## YNiAl2 (Pnma)
r2SCAN meta-GGA results
calculated band gap: 0.00 eV

## C$_{24}$H$_{16}$FeN$_{10}$Se$_2$ (P-1)
HSE06 hybrid DFT results
calculated band gap: 2.46 eV

## α-tungsten(VI) chloride, at 3 GPa
r²SCAN+D3(BJ) results
calculated band gap: 1.66 eV

## SrCe(PO$_4$)$_2$ (C2/m)
HSE06 hybrid DFT results
calculated band gap: 3.09 eV

## cubic Pu3NaRb4O12 (Im-3m)
HSE06 hybrid DFT results
calculated band gap: 2.30 eV

## Na$_2$CuF$_4$ (P2$_1$/c)
r2SCAN meta-GGA results
calculated band gap: 1.72 eV

## Ag$_2$InSeS$_2$ (Cc)
HSE06 hybrid DFT results
calculated band gap: 0.00 eV

## ScSnH$_5$ (Immm)
HSE06 hybrid DFT results
calculated band gap: 0.00 eV

## InBiSe$_2$ (R3m)
HSE06 hybrid DFT results
calculated band gap: 0.62 eV

## V$_5$Ru$_2$Ir (I4/mmm)
r2SCAN meta-GGA results
calculated band gap: 0.00 eV

## CrTiSbO6 (P42nm)
HSE06 hybrid DFT results
calculated band gap: 3.36 eV

## SrAg$_2$SiTe$_4$ (I222)
HSE06 hybrid DFT results
calculated band gap: 0.00 eV

## Ta5Fe (P4/mmm), (110) surface, 9.0 Å film
r²SCAN+rVV10 results
calculated band gap: 0.00 eV

## Ni$_2$AuCuN (P4/mmm)
TASK results
calculated band gap: 0.00 eV

## Pd$_6$Au$_3$Ga (P2$_1$/m)
HSE06 hybrid DFT results
calculated band gap: 0.00 eV

## Pd$_2$CuGa (P4/mmm)
mBEEF results
calculated band gap: 0.00 eV

## palladium ditelluride (PdTe$_2$) (Cmce)
HSE06 hybrid DFT results
calculated band gap: 0.00 eV
experimental value: PdTe2 (P-3m1): band gap 0 eV (a metal, no gap)

## Cs$_4$Fe$_3$AuAl$_3$H$_{18}$ (P-1)
r²SCAN+rVV10 results
calculated band gap: 1.85 eV

## (NH$_4$)$_2$Mg$_3$(SO$_4$)$_3$(OH)$_2$·2H$_2$O (Cmc2$_1$)
HSE06 hybrid DFT results
calculated band gap: 7.23 eV

## SrAl$_2$Sb$_2$O$_7$ (R32)
GW (G₀W₀@r²SCAN) results
calculated band gap: 5.64 eV

## BaAlBO$_4$ (P2$_1$/c)
HSE06 hybrid DFT results
calculated band gap: 5.68 eV

## Sr$_8$AuAs$_5$ (I-4)
r²SCAN+rVV10 results
calculated band gap: 1.15 eV

## BaAgMgF$_6$ (C2/m)
r2SCAN meta-GGA results
calculated band gap: 1.25 eV

## TlGeBr$_2$Cl (Cm)
HSE06 hybrid DFT results
calculated band gap: 1.37 eV